First-principles data

In₂Al₂N₃P in Pmm2, orthorhombic by DFT-PBEsol => formation energy -0.4 eV/atom
Cs2Sr(CO3)2 in R-3m by r²SCAN shifted to the HSE06 gap => E_onset (direct absorption, α = 1/μm) 7.06 eV, theoretical absorption onset energy minus bandgap 0.93 eV, E_onset (direct absorption, α = 10/μm) 7.73 eV, α at 589 nm (direct transitions only) 0.00 per μm, maximum theoretical PV efficiency for a 0.5-micrometer-thick absorber (direct absorption only) 0.0 %
CoVO4 in C2/m, at 600 K by r²SCAN+U => a-axis lattice thermal conductivity of a single 100 nm grain 6.5 W m-1 K-1, single-grain lattice thermal conductivity κl (b axis, 100 nm grain) 9.2 W m-1 K-1, lattice thermal conductivity along the c axis within a single 100 nm grain 5.2 W m-1 K-1
Zn5Ga3 in Cmmm by DFT-r2SCAN => unscreened Drude plasma energy 11.44 eV, smallest principal Drude plasma energy ħω_p 11.08 eV, lowest plasmon excitation energy 13.25 eV, plasmonic FOM (−Re ε/Im ε) at 633 nm 1.2, solar absorptance αs (opaque) 11 %, visible transmittance T_vis at a film thickness of 10 nm 9 %
amorphous Si20Ge7Se73 by DFT-r2SCAN (remark: a learned potential made the glass) => static relative permittivity εr 6.575
non-crystalline germanium niobium titanium oxide (Ge₀.₆₃Nb₀.₂₉Ti₀.₀₈O₂.₁₄₅) by r²SCAN+rVV10 (remark: a learned potential made the glass; the cells have voids) => mass density 3.80 g/cm³
Ti₂CdC in P6₃/mmc, hexagonal by DFT-r2SCAN => reflectivity (450 nm) 46 %, reflectivity (550 nm) 41 %, reflectivity (633 nm) 47 %, reflectivity (650 nm) 49 %
Pt₆InGe in P4/mmm, tetragonal by DFT-r2SCAN => N_5d(EF) of Pt in states/(eV·Pt atom) 0.64, N_5s(EF) of In in states/(eV·In atom) 0.073, N_5p(EF) of In in states/(eV·In atom) 0.012, N_4s(EF) of Ge in states/(eV·Ge atom) 0.001, N_4p(EF) of Ge in states/(eV·Ge atom) 0.021
antifluorite Na2S in Fm-3m by DFT-r2SCAN => atomic volume 23 Å^3/atom [expt.: volume = 23.39 Å³/atom (diffraction)]
MnCuSb in F-43m by DFT-r2SCAN => formation energy -0.1 eV/atom
β-molybdenum digermanide(001) in I4/mmm, tetragonal, slab: large by DFT-r2SCAN => r2SCAN-calculated hydrogen adsorption energy ΔE_H -0.03 eV, r2SCAN-calculated sulfur adsorption energy ΔE_S -1.07 eV, difference in adsorption energies (H minus S) at the r²SCAN level 1.04 eV
NbNiB in Cmcm, orthorhombic by DFT-r2SCAN => C_abs/V of a small sphere in water (400–700 nm) 11 μm²/μm³, C_abs/V of a small sphere in water (700–1350 nm) 3.6 μm²/μm³
ordered Sr₀.₅Ca₀.₅S in P4/mmm, tetragonal, +3% biaxial strain in the (001) plane by r²SCANh => theoretical bandgap energy 3.5 eV
Mn₅Ir in C2/m, monoclinic by DFT-r2SCAN => rigidity modulus 65.2 GPa, Young modulus 162 GPa, Poisson ratio 0.24, ρ 9.11 g/cm³, bulk modulus B 104 GPa, universal elastic anisotropy (AU) 2.1
Mg₃Pd in Pnma, orthorhombic by DFT-r2SCAN => reflectivity (450 nm) 79 %, reflectivity (550 nm) 83 %, reflectivity (633 nm) 83 %, reflectivity (650 nm) 84 %
Co₂Pt₂NiAl in C2/m, monoclinic by PET-OMat-S (machine-learned potential) => softest optical mode frequency at q = 0 (negative if unstable) 101.2 1/cm
hafnium oxide covered by La₃Mg by DFT-r2SCAN (remark: a learned potential made the glass; this method failed a lab check: effective work function on HfO₂) => effective work function 3.32 eV
Ca₂Ge₇O₁₆ in P-4b2, tetragonal, Va_Ca defect by r²SCAN with HSE06 band edges (remark: further charges may be stable) => transition level ε(-2/-1) measured from the VBM 2.01 eV, transition level ε(-2/-1) measured down from the CBM 3.04 eV
BaMg₃O₄ in Aem2, orthorhombic by DFT-r2SCAN => atomic volume 13 Å^3/atom
PtS (platinum(II) sulfide) in P4₂/m, tetragonal, at 600 K by DFT-r2SCAN => median free path of the heat carriers 71 nm, thermal-conductivity-weighted median phonon group velocity 2.1 km s⁻¹, median phonon lifetime (heat-carrying modes) 36 ps
Y₅ScCu₄(110) in P4/mmm, tetragonal, 4.8 Å film by HISS => D(E) averaged from about 0.2 eV below to about 0.2 eV above EF 0.712 states/eV per atom
Ca₂Ti₆O₁₁N₂ in Cm, monoclinic by DFT-r2SCAN => electron effective mass me* along the b direction 0.62 mₑ, electron mass parallel to the a-axis 2.9 mₑ, effective electron mass along c* 42 mₑ
B3 beryllium telluride (110)/cubic germanium(110) junction by r²SCAN+rVV10 with dielectric-dependent hybrid r²SCAN band edges => valence-band edge of BeTe above that of Ge -1.19 eV
In₂SnBi in Pmmn, orthorhombic by r²SCAN+rVV10 => N_5s(EF) of In in states/(eV·In atom) 0.094, N_5p(EF) of In in states/(eV·In atom) 0.26, N_5s(EF) of Sn in states/(eV·Sn atom) 0.062, N_5p(EF) of Sn in states/(eV·Sn atom) 0.40, N_6s(EF) of Bi in states/(eV·Bi atom) 0.040, N_6p(EF) of Bi in states/(eV·Bi atom) 0.41
FeIr₅ in Cmmm, orthorhombic by DFT-PBEsol => bulk modulus B 318 GPa
Zr₂Co₃Al in R-3m, rhombohedral, no spin by DFT-r2SCAN => formation energy -0.3 eV/atom
BaPtSb in P6₃/mmc, hexagonal by r²SCAN+rVV10 => average net Bader charge per Ba atom 1.34 e, average net Bader charge per Pt atom -1.11 e, average net Bader charge per Sb atom -0.23 e
PdCu in Pmmn, orthorhombic, on the lattice of PdAg by DFT-HSE06 => bulk modulus B 46 GPa
Ba₃Sn₂P₄ in P2₁/c, monoclinic, Va_P defect, site 4e at 0.07 0.68 0.2 by DD-RSH-CAM (remark: further charges may be stable) => transition level ε(0/+1) measured from the VBM 1.41 eV, transition level ε(0/+1) measured down from the CBM 0.02 eV
CsKZrS₃ in C2/c, monoclinic, N_S defect, site 8f at 0.22 0.04 0.5 by r²SCAN+rVV10 with HSE06 band edges => transition level ε(-1/0) measured from the VBM 0.99 eV, transition level ε(-1/0) measured down from the CBM 2.01 eV
Tl₂PbPu₃O₁₂ in P-1, triclinic by r²SCAN+U => atomic volume 17 Å^3/atom
Cs2K3NaI6 in Cm by MACE-MPA-0 (machine-learned potential) => atomic volume 48 Å^3/atom